DFT results

Calculations on AuCu3-type Ga₃Lu with PBEsol with the coupling to phonons yield a Sommerfeld coefficient γ of 6.37 mJ/(mol K²). Experimentally, it has a Sommerfeld coefficient of 8.52 mJ/(mol K²) (below 8 K, from the heat capacity, on a single crystal).